We ran r2SCAN meta-GGA on calcium indium phosphide (CaIn3P3) in P3m1, no. 156 and found that its volume is 25 Å³ per atom.
When indium aluminum phosphide (In2Al3P5) in Imm2, no. 44 (biaxially strained by +2% in the (100) plane, cell otherwise fixed) is calculated with DFT (PBEsol) (remark: doubtful), the static permittivity is 12.
When VReBr6 in P31m is calculated with r²SCAN+U+rVV10, the largest atomic moment is 2.31 μB, the magnetisation is 0.00 T and the lead of parallel spins over the best other order is -138.7 meV per magnetic atom.
We ran DFT (PBE) on the (110) surface of B33 ZrNi in Cmcm (9.4 Å film) and found that its surface energy is 1.9 J/m².
When antifluorite Be2C is calculated with WC, the calculated band gap is 1.1 eV.
We ran DFT (PBEsol) on intermetallic Ti3Ru2Al in P4/mmm, no. 123 and found that its lowest optical phonon at the zone centre (negative if imaginary) is 121.7 cm⁻¹, its resistivity from phonons at 300 K (in the basal plane) is 51.19 μΩ cm, its resistivity from phonons at 300 K (along c) is 59.97 μΩ cm, its electron-phonon coupling constant λ is 0.496 and its electrons' mean free path at 300 K is 4.694 nm.
We ran DFT (PBEsol) on indium gallium aluminum arsenide (InGa2AlAs4) in P-4m2, no. 115 (remark: without LO-TO splitting) and found that its top optical phonon is 365 cm⁻¹.
We ran BLYP on a (010)-oriented surface of monoclinic Ga2Se3 (18.0-Å-thick slab) and found that its calculated band gap is 1.1 eV. Experimentally, bulk Ga2Se3 (Cc) has a band gap of 2.28 eV (optical absorption edge).